Simulation summary

LaSc₀.₂₅In₀.₇₅O₃/SrHf₀.₇₅Sn₀.₂₅O₃, (001) orientation, at the in-plane lattice constant of SrHf₀.₇₅Sn₀.₂₅O₃ was studied in a dielectric-dependent hybrid with spin–orbit coupling (remark: this method failed a lab check: barrier for electrons), where its barrier height for electrons going from LaSc₀.₂₅In₀.₇₅O₃ to SrHf₀.₇₅Sn₀.₂₅O₃ equals 0.421 eV.
La₂BiAsO₆ (No. 36) was studied in DFT-r2SCAN, where its electron effective mass equals 1.10 m_0.
Within DFT-r2SCAN, Na₂SrP₄O₁₂ (No. 125) is found to have a phonon free energy Fph(50 K) of 91 meV per atom, a phonon free energy Fph(100 K) of 90 meV per atom, a phonon free energy Fph(200 K) of 81 meV per atom, a phonon free energy Fph(298 K) of 67 meV per atom, a phonon free energy Fph(600 K) of -10 meV per atom and a phonon free energy Fph(1000 K) of -162 meV per atom.
When Cs2TeBr6 (Fm-3m) is measured, the bulk modulus is 14 GPa (powder, synchrotron X-ray diffraction to 10.3 GPa in neon). vacancy-ordered double perovskite cesium hexabromotellurate(IV) was studied in r²SCAN+rVV10, where its shear modulus μ equals 8.6 GPa, its modulus of elasticity equals 21.8 GPa, its Poisson ratio (ν) equals 0.26, its density equals 4.52 g/cm3, its inverse volume compressibility equals 15.4 GPa and its universal anisotropy factor AU equals 0.46.
Within PET-MAD-S 1.6 (machine-learned potential), Zr3MoIr2 (Cmmm) is found to have a Hill shear modulus of 52.30 GPa, a Young's modulus E in the Hill approximation of 141.1 GPa, a polycrystalline Poisson's ratio ν (Hill average) of 0.348, a speed of sound (longitudinal, polycrystalline) of 4.411 km s⁻¹, an isotropic aggregate VS of 2.127 km s⁻¹ and a Debye characteristic temperature from elastic data of 271.3 K.
Sc₆CP₂Se₃ (No. 12) was studied in DFT-r2SCAN, where its shear modulus μ equals 69.2 GPa, its modulus of elasticity equals 168 GPa, its Poisson ratio (ν) equals 0.21, its density equals 4.33 g/cm3, its inverse volume compressibility equals 98.1 GPa and its universal anisotropy factor AU equals 0.18.
TaCoPd₆ (No. 187) was studied in DFT-r2SCAN, where its total magnetic moment per atom equals 0.31 μB per atom.
Within r²SCAN+rVV10, C₁₈H₁₂N₂O₆ (No. 2) is found to have a distance to the convex hull of 423 meV per atom, a cohesive energy of the solid of 5.20 eV per atom and a density of 1.58 g/cm3.